Simulation summary

r²SCAN+rVV10 predicts that V₇Cu (I4/mmm) has a volume of 12.9 Å³ per atom. r2SCAN gives Ta6RuGa (Pm-3) a volume of 17.0 Å³ per atom. PET-OMat-S (machine-learned potential) predicts that Sr2Mg2PdPtSi4 (C222) (+0.75% biaxial strain in the (100) plane) has a volume of 20.0 Å³ per atom. r2SCAN predicts that Eu₂Mo₄O₁₅ (P1̄) has a volume of 15.4 Å³ per atom. In the lab, it shows a volume of 15.30 Å³/atom (296 K, diffraction). r²SCAN+rVV10 gives MgCdGe₂As₄ (I4̄) a volume of 24.6 Å³ per atom. r²SCAN+rVV10 gives Kr (krypton) (P6₃/mmc) a volume of 42.6 Å³ per atom. r2SCAN gives CsRb₂InBr₃Cl (Pm) (-1.6% biaxial strain in the (001) plane) a volume of 40.5 Å³ per atom. r2SCAN predicts that PtPb₂ (I4/mcm) has a volume of 23.8 Å³ per atom. SOGGA gives WSiO₄ (I4₁md) a volume of 9.4 Å³ per atom. r2SCAN predicts that Zr₄FeAl (P4/mcc) has a volume of 20.1 Å³ per atom. HSE12 predicts that HgIn4Sb4S (R3m) (+2% uniaxial strain along [1-100]) has a volume of 33.5 Å³ per atom. r²SCAN+rVV10 predicts that La₃Sb₂S (P3̄m1) has a volume of 31.4 Å³ per atom. r²SCAN+D3(BJ) gives SbOBr (antimony oxybromide) (P4/nmm) (+1.5% biaxial strain in the (001) plane) a volume of 19.9 Å³ per atom. HSE06 gives ZrTiC (C2/m) a volume of 15.1 Å³ per atom. r2SCAN predicts that zircon-type ScVO4 (I41/amd) (at 6 GPa) has a volume of 11.3 Å³ per atom. As measured, ScVO4 (I41/amd) at ambient pressure has a volume of 11.79 Å³/atom (296 K, diffraction). PBEsol gives Hf₄InC₂As (P6̄m2) a volume of 16.3 Å³ per atom. optB88-vdW gives Cr3Si-type Nb₃Sb (+2.4% biaxial strain in the (110) plane) a volume of 19.4 Å³ per atom. As measured, unstrained Nb3Sb (Pm-3n) has a volume of 18.19 Å³/atom (diffraction). PET-OMat-S (machine-learned potential) predicts that Lu3RhO (R-3c) has a volume of 18.8 Å³ per atom. HSE12s gives Zn₂Si (Fm3̄m) (+1% biaxial strain in the (001) plane) a volume of 17.5 Å³ per atom. r²SCAN+rVV10 predicts that Zn₂GeBr₆ (C2/c) has a volume of 29.4 Å³ per atom. r²SCAN+D3(BJ) predicts that VSn₂Se₆ (R3̄) has a volume of 24.2 Å³ per atom. r2SCAN gives TiVCP (P3̄m1) a volume of 11.8 Å³ per atom. r2SCAN gives InGa4Al2As7 (R3m) a volume of 23.6 Å³ per atom. r2SCAN predicts that Ta₃W₁₂MoN₂₄ (P3̄1m) has a volume of 11.1 Å³ per atom.